SrZn2 (space group I4/mmm)
functional: DFT-r2SCAN
V/N: 24.6 A^3/atom
measured: SrZn2 (Imma): volume = 24.28 Å³/atom (diffraction)

LuYHg2 (space group #225)
functional: linear response in PBEsol
EPC constant λ: 0.51

Co5Pt3Ni2 (space group #123)
functional: rSCAN
calculated VBM–CBM gap: 0.00 eV

AlOF (space group #31)
functional: DFT-r2SCAN
total magnetic moment per atom: 0.00 Bohr magnetons per atom

Mg2ZnN2 (space group #139)
functional: DFT-PBE
V/N: 12.2 A^3/atom

cubic GaP, -0.8% biaxial strain in the (001) plane
functional: DFT-PBEsol
volumetric mass density: 4.201 g/cc
average nearest-neighbor distance: 2.347 angstrom
shortest Ga–neighbor distance in the first coordination shell: 2.347 angstrom
longest Ga–X distance (X = first-shell neighbor): 2.347 angstrom
lattice strain perpendicular to the (001) planes: 0.687 %
measured: unstrained GaP (zincblende, F-43m): density = 4.13 g/cm³ (300 K)

zinc-blende ZnO
functional: DFT-PBE
me*: 0.12 m_0
measured: ZnO (phase not stated): electron mass = 0.27 m_e (4 K)

KBF4 (space group #63)
functional: r2SCAN+rVV10
V/N: 15.1 A^3/atom
measured: KBF4 (Pnma): volume = 13.97 Å³/atom (diffraction)

Y4B5F4 (space group #38)
functional: DFT-r2SCAN
V/N: 13.5 A^3/atom

Cs3SbO4 (space group #11)
functional: DFT-r2SCAN
total magnetic moment per atom: 0.00 Bohr magnetons per atom

cubic Laves phase ZrMo2, at 2.5 GPa
functional: DFT-r2SCAN
resistivity ρ at 300 K: 12.7 μΩ·cm

ordered In0.5Al0.5P (space group #115), -0.8% uniaxial strain along [110]
functional: DFT-HSE06
calculated min. direct gap: 2.519 eV
measured: In0.5Al0.5P (zincblende random alloy, F-43m): smallest direct gap = 2.6 eV (film, low-temperature optical absorption)

CsCl-type SrCd
functional: DFT-r2SCAN
volumetric mass density: 5.03 g/cc
signed distance to the hull of all other phases (positive above): -28 meV per atom
cohesive energy of the solid: 1.77 eV per atom
electronic density of states at the Fermi level N(EF): 0.69 per eV per atom

ordered Sn0.5Si0.5O2 (space group #20)
functional: DFT-r2SCAN
remark: doubtful: it includes the strain energy of another functional's geometry
ΔEf: -2.23 eV per atom

KEuMn2O6 (space group #123)
functional: DFT-HSE06
V/N: 10.6 A^3/atom

YMnAs2 (space group P4/nmm)
functional: RPBE
density of states N(E) averaged over approximately EF ± 0.2 eV: 0.456 states/eV per atom
spin polarization ratio near the Fermi energy: 2.87 %
maximum spin magnetic moment on a single atom: 2.072 Bohr magnetons

Li2CrVO4 (space group Imma)
functional: r2SCAN+U
V/N: 8.8 A^3/atom

K2CaMnCl6 (space group #148)
functional: r2SCAN+U
calculated smallest direct gap: 4.76 eV

AlBPSb (space group #156), at 3 GPa
functional: DFT-PBEsol
remark: without LO-TO splitting
highest phonon wavenumber at q = 0 (without LO–TO splitting): 683 cm⁻¹

RbGa(SeO4)2 (space group #150)
functional: DFT-HSE06
calculated VBM–CBM gap: 4.80 eV

MgCo2Sn (space group #225)
functional: DFT-PBE
total magnetic moment per atom: 0.00 Bohr magnetons per atom

FeGa2O4 (space group #141), start: r²SCAN
functional: spin-polarised G₀W₀@r2SCAN (with PBEsol+U's spin-orbit coupling added)
conduction band edge spin splitting (r2SCAN+G0W0 with SOC): 0.00 eV
position of the lowest empty d state relative to the CBM from r²SCAN-based G₀W₀ with spin-orbit coupling: 1.78 eV

CsCrO3F (space group #9)
functional: DFT-r2SCAN
total magnetic moment per atom: 0.00 Bohr magnetons per atom

CuTh2(PO4)3 (space group #15)
functional: DFT-r2SCAN
maximum directional lattice thermal conductivity at 300 K from the Boltzmann transport equation with r2SCAN: 1.49 W m-1 K-1
phonon MFP at 50% of cumulative κL at 300 K from the Boltzmann transport equation with r2SCAN: 4.0 nm
isotope-pure κph at T = 300 K, averaged over directions (BTE, r2SCAN): 1.36 W m-1 K-1
4-phonon to total scattering rate ratio for heat-carrying modes (phonon BTE, r2SCAN, 300 K): 28 %

CdReCO6 (space group #2)
functional: DFT-r2SCAN
ΔEf: -1.53 eV per atom

Li3SbTe3 (space group #160)
functional: DFT-HSE06
ΔEf: -0.73 eV per atom

GaAl2N3 (space group #156), -3% biaxial strain in the (0001) plane
functional: DFT-PBEsol
calculated min. direct gap: 2.852 eV
measured: GaAl2N3 (alloy, P63mc): band gap = 4.87 eV (film, optical transmittance and reflectance)

Sc6ZrGe (space group #187)
functional: DFT-r2SCAN
total magnetic moment per atom: 0.34 Bohr magnetons per atom

C54-TiSi2, at 12 GPa
functional: DFT (LDA)
density of states N(E) averaged over approximately EF ± 0.2 eV: 0.343 states/eV per atom

CaCu2Ge (space group P63/mmc)
functional: DFT-r2SCAN
total magnetic moment per atom: 0.00 Bohr magnetons per atom

AcCl3 (space group #176)
functional: DFT-r2SCAN
total magnetic moment per atom: 0.00 Bohr magnetons per atom

Rb2LiAlH6 (space group Fm-3m)
functional: rev-vdW-DF2
volumetric mass density: 2.70 g/cc
signed distance to the hull of all other phases (positive above): 17 meV per atom